Measurements on SbCS3NF6 (P-1, 24 atoms per cell, 173 K, diffraction) yield a volume of the conventional unit cell of 397 Å³. By experiment, one obtains for CeMg2Cu9 (hexagonal, ordered CeNi3-derived, P63/mmc, 24 atoms per cell, 300 K, powder x-ray diffraction) a volume of the conventional unit cell of 360 Å³.